Simulation summary

r²SCAN gives monoclinic Ti7C6N in C2/m a calculated band gap of 0.00 eV.
r2SCAN+rVV10 predicts that a neutral tellurium vacancy (VTe) in cubic BeHg3Te4 in P-43m has a change of the net moment by a vacancy of 0.00 μB.
PET-OMat-S (machine-learned potential) predicts that Hf3Al5B in R32 (remark: doubtful: the cell and its end members may not have kept one structure) has an energy of mixing from HfB2 and HfAl2 in the P6/mmm structure of 242.4 meV/atom.
r2SCAN+rVV10 predicts that Fm-3m Al(100) on F-43m TiPtGe(100) (remark: this method failed a lab check: work of separation) has a work of separation of 2.74 J/m².
r²SCAN predicts that a neutral gallium vacancy (VGa) (next to 1 N) in monoclinic AlGa5N3P3 in Cm (36-atom supercell) (remark: doubtful: the result may have an error that comes from the set-up or the analysis) has a mean outward shift of the defect site's first shell of neighbours of 0.309 Å.
When Fe2GeO4 (Fd-3m) is measured, the ordered moment is 4.05 μB (for Fe, 1.8 K, neutron powder diffraction). r2SCAN+U predicts that Fe2GeO4 in I41/a has a largest spin moment within a sphere of 3.48 μB and a best other order less best altermagnet of -6.6 meV per magnetic atom.
r2SCAN+rVV10 predicts that the (010) surface plane of orthorhombic NbCuK2S4 in Fddd (terminated by 2 S over K2CuNb) has a filled surface states above valence top of 0.62 eV and a tensile surface stress averaged over directions of -0.2 N/m.
r2SCAN+rVV10 gives PF3 in R3m a net magnetic moment of 0.00 μB per atom.
r²SCAN gives double perovskite LuBa2SbO6 a highest phonon frequency of 757 cm-1, a mean phonon frequency of 294 cm-1, a Debye temperature of the mean phonon frequency of 564 K, a widest phonon gap of 110 cm-1, a zero point energy of 54.7 meV/atom and an isochoric specific heat at 298 K of 0.306 J/(g K).
RPA@r2SCAN gives trigonal Mo2S2SeTe in P3m1 a formation energy of -0.52 eV per atom.
r2SCAN + SOC predicts that holes in the valence band of triclinic NbBi3O7 in P-1 has a Seebeck coefficient at 900 K (doping 1e+18 per cm³) of 735 μV/K, a Seebeck coefficient at 900 K (doping 1e+19 per cm³) of 537 μV/K, a Seebeck coefficient at 900 K (doping 1e+20 per cm³) of 340 μV/K and a Seebeck coefficient at 900 K (doping 1e+21 per cm³) of 149 μV/K.
r²SCAN gives orthorhombic NiYB4 in Cmmm a unscreened plasma energy of free electrons of 3.60 eV, a least unscreened plasma energy over polarisations of 3.03 eV, a lowest plasmon of 19.08 eV, a sunlight absorbed by an opaque piece of 53 %, a daylight through a 10 nm film of 35 % and a width of hyperbolic range of 0.00 eV.
r²SCAN predicts that WC-type HfS in P-6m2 has a mean linear thermal expansion at 300 K in the full quasi-harmonic approximation by r2SCAN of 7.2 10⁻⁶/K and a share of the positive part of the expansion at 300 K that modes with a negative Grüneisen parameter cancel, by r2SCAN of 0.00 %.
HSE predicts that NaMoTl2F6 in Fm-3m (+1% biaxial strain in the (111) plane) (remark: without LO-TO splitting) has a highest zone-center phonon frequency of 521 cm⁻¹.
r2SCAN+rVV10 gives monoclinic Bi8K2Se13 in C2/m (T = 300 K) a median speed (heat carriers along the worst direction) of 0.99 km/s and a median lifetime (heat carriers along the worst direction) of 31 ps.
r²SCAN predicts that tetragonal CuCaP in I41md has a wavelength (dip in reflectance) of 480 nm and a reflectance (dip in reflectance) of 35 %.
r2SCAN, against HSE06's band edges gives interstitial Ag in Cd2OSe in I-42d a defect's deepest level, from the nearer band edge of 0.15 eV.
r2SCAN+rVV10 with HSE06 band edges gives the cubic Rb2PtCl6 (110)/cubic InP (110) heterointerface a valence offset (film less substrate) of -1.82 eV and a conduction offset (film less substrate) of -0.185 eV.
r2SCAN shifted to the HSE06 gap + SOC gives orthorhombic Cs5AtBr4 in Immm a refractive index at long wavelengths of 1.67, an electronic permittivity of 2.77, a refractive index at 589 nm of 1.70, a birefringence at long wavelengths of 0.003, a birefringence at 589 nm of 0.003 and a Abbe number of 27.
r2SCAN+rVV10 gives orthorhombic Y2Te2Se in Ibam a mean Bader basin volume (Y) of 16.4 Å³, a mean Bader basin volume (Te) of 44.0 Å³ and a mean Bader basin volume (Se) of 31.7 Å³.
r2SCAN with HSE06 band edges predicts that Li on Mg's site in Bi2MgO6 in P42/mnm (in equilibrium with the phases into which the crystal would decompose) (remark: further charges may be stable) has a formation energy with Fermi level at valence band top (charge -1) of 2.76 eV.
r2SCAN+rVV10 predicts that Cu(BF4)2 in C2/m has an elastic constant (C44) of 14.0 GPa, an elastic constant (C55) of 20.2 GPa, an elastic constant (C66) of 6.6 GPa, an elastic constant (C15) of -9.2 GPa, an elastic constant (C25) of -3.5 GPa and an elastic constant (C35) of -1.7 GPa.
the study of doping limits (r2SCAN+rVV10, against HSE06's band edges) gives stannite-type SnCdCu2Te4 a n-type doping limit below the conduction-band bottom of 0.30 eV and a p-type doping limit above the valence-band top of -0.07 eV.
r²SCAN gives orthorhombic PtPd3S4 in Fmmm a bulk modulus of 118 GPa.
GGA-PBEsol gives Pb3ZnSe4 in Amm2 a lowest optical phonon at the zone centre (negative if imaginary) of 14.60 cm⁻¹.
r2SCAN+rVV10 shifted to the HSE06 gap predicts that rhombohedral ordered Ba0.8Ca0.2Te in R-3m has a refractive index at long wavelengths of 2.35, an electronic permittivity of 5.53, a refractive index at 589 nm of 2.56, a birefringence at long wavelengths of 0.007, a birefringence at 589 nm of 0.013 and an onset of direct absorption at 1 per μm of 2.75 eV.
r2SCAN+U predicts that CsFeF3 in C2/c has a mean on site force constant (Cs) of 53 N/m, a mean on site force constant (Fe) of 170 N/m and a mean on site force constant (F) of 75 N/m.
As measured, TaFePb2O6 (alloy, R3m) has an ordered moment of 3.08 μB (for Fe, 10 K, neutron powder diffraction). GGA-PBEsol predicts that tetragonal TaFePb2O6 in P4/mmm (remark: not the ground state) has a density of states within about 0.2 eV of the Fermi level of 0.312 states/eV per atom, a spin polarisation near the Fermi level of -46.86 % and a largest spin moment on one atom of 3.255 μB.
r2SCAN+rVV10, from the optical spectrum predicts that orthorhombic Pr3SbTe2 in Immm has a plasma energy of the free electrons of 4.62 eV.
r2SCAN+rVV10 gives the Cu (110)–1L-α-In2Se3 (octahedral In down) interface a unrelaxed work of separation of 1.39 J/m², a spacing of 2.18 Å, a work function of the contact of 4.47 eV and a change of vacuum level on adding the sheet of -0.551 eV.
r²SCAN predicts that the (001) surface plane of monoclinic CsSO3F in P21/c (terminated by OF over 2 O) has an outer atoms move out from slab middle (O) of -0.21 Å and an outer atoms move out from slab middle (F) of -0.08 Å.
r²SCAN gives Mg5Au4Bi in P4/mmm a states at the Fermi level of 0.31 per eV per atom.